Measured properties

CaZn2Si2H2O8 (Aea2, Z = 4, 293 K, diffraction) | experimental | conventional cell volume 676.5 Å³, or 11.27 Å³ per atom
MnO2 (cryptomelane, α, I4/m, 24 atoms per cell) | experimental | conventional cell volume 274.3 Å³, or 11.43 Å³ per atom
SrNi2P2 (Immm, Z = 6, X-ray diffraction) | experimental | conventional cell volume 488.5 Å³, or 16.28 Å³ per atom
HC4NCl2O2 (P21/c, Z = 4, 298 K, diffraction) | experimental | conventional cell volume 596.9 Å³, or 14.92 Å³ per atom
RePbClO4 (Pmn21, Z = 2, 173 K, diffraction) | experimental | conventional cell volume 239.4 Å³, or 17.10 Å³ per atom
RbPSe3 (P3121, 30 atoms per cell, 100 K, diffraction) | experimental | conventional cell volume 876.5 Å³, or 29.22 Å³ per atom
TaZn2 (MgNi2 type (C36), P63/mmc, 24 atoms per cell) | experimental | conventional cell volume 356.6 Å³, or 14.86 Å³ per atom
PrNi9In2 (YNi9In2 type, P4/mbm, Z = 2) | experimental | conventional cell volume 333.5 Å³, or 13.90 Å³ per atom